DFT results

Formula, Symmetry, Case, Theory, Remark, Result, experiment
Ba2Ni2Al, C2/c, -, r2SCAN, -, free-carrier plasma frequency 2.47 eV; rms electron group velocity at E_F 3.35 ×10⁵ m/s; ρλ 30.1 ×10⁻¹⁶ Ω m²; minimum plasma frequency 1.71 eV; largest principal value of ω_p 3.25 eV; resistivity scaling figure of merit ρλ for the best axis 19.5 ×10⁻¹⁶ Ω m², -
ScIn3S6, R3, electrons, r2SCAN + spin-orbit coupling, -, peak τ-scaled power factor σS²/τ at 300 K under the constraint abs(S) ≥ 100 μV K⁻¹ 4.9 ×10¹⁰ W/(m K² s); peak τ-scaled power factor σS²/τ at 600 K under the constraint abs(S) ≥ 100 μV K⁻¹ 18 ×10¹⁰ W/(m K² s), -
orthorhombic gadolinium aluminate, -, -, r2SCAN, -, average QTAIM charge of Gd 2.16 e; average QTAIM charge of Al 2.59 e; average QTAIM charge of O -1.58 e, -
B3In3N4P2, P3m1, -, LDA, doubtful: it includes the strain energy of another functional's geometry, enthalpy of formation -0.2 eV atom⁻¹, -
AgPdZn5, Imma, -, r2SCAN, -, volume-normalised absorption cross-section of a small spherical particle in water over 400–700 nm 17 μm²/μm³; volume-normalised absorption cross-section of a small spherical particle in water over 700–1350 nm 3.7 μm²/μm³, -
chrome carbide, Cmcm, -, r2SCAN, -, volume 9 A^3/atom, Cr3C2 (Pnma): volume = 8.98 Å³/atom (diffraction)
rhombohedral antimony, R-3m, T/K = 300, r2SCAN+rVV10, -, cubic-to-harmonic force ratio in percent at classical thermal displacements 22; four-phonon percentage of the total scattering rate of heat-carrying phonons 17; 100 × κ_C/(κ_P + κ_C) 1, -
F6PdZn, R-3, -, PET-OMAD-S (machine-learned potential), -, lowest optical phonon frequency at Γ (imaginary shown as negative) 131.5 cm^-1; average lattice thermal conductivity at 300 K 5.919 W m⁻¹ K⁻¹; in-plane (⊥ c) lattice thermal conductivity at 300 K 5.113 W m⁻¹ K⁻¹; lattice contribution to the c-axis thermal conductivity at 300 K 7.532 W m⁻¹ K⁻¹; directionally averaged lattice thermal conductivity at 300 K without isotope scattering 5.949 W m⁻¹ K⁻¹, -
SrAgF4, C2/m, -, r2SCAN, -, electron DOS effective mass 22 m_0; N_c at 300 K 2.6e+21 cm^-3; energy separation to the next conduction band of the same spin 3.36 eV; effective hole mass 17 m_0; hole density-of-states effective mass 14 m_0; effective density of states at the valence band edge at 300 K 1.3e+21 cm^-3, -
bismuth(III) selenide, C2/m, positive charge carriers (holes), HSE06 + spin-orbit coupling, -, "Seebeck coefficient (1e+18 cm⁻³ doping, 600 K) 511 uV/K; Seebeck coefficient (1e+19 cm⁻³ doping, 600 K) 425 uV/K; Seebeck coefficient (1e+20 cm⁻³ doping, 600 K) 238 uV/K; Seebeck coefficient (1e+21 cm⁻³ doping, 600 K) 90 uV/K", -
silicon, -, Zn(Si)–Zn(Si), HSE06, another spin is within 0.1 eV, net spin moment at charge 0 2 μB, -
CaH6MnNa, F-43m, -, r2SCAN, -, energy above the ground-state hull 10 meV/atom; atomisation energy per atom 2.60 eV atom⁻¹; density 2.27 g/cm3, -
ZrCo2Zn, P4/mmm, -, r2SCAN, -, absorptive part ε_2 of the interband dielectric function averaged from 800 to 2500 nm 46, -
Ac2Ca3N6Pu, C2/m, -, r2SCAN, -, NN Pu–N separation 2.17 Å; NN Ca–N separation 2.42 Å; NN Ac–N separation 2.60 Å, -
GaO5SrTa, C2/c, +1.5% [010] uniaxial strain, DD-RSH-CAM, -, computed energy band gap 6.5 eV, -
GeLi2MgTe4, I-4, -, r2SCAN, -, enthalpy of formation -0.7 eV atom⁻¹, -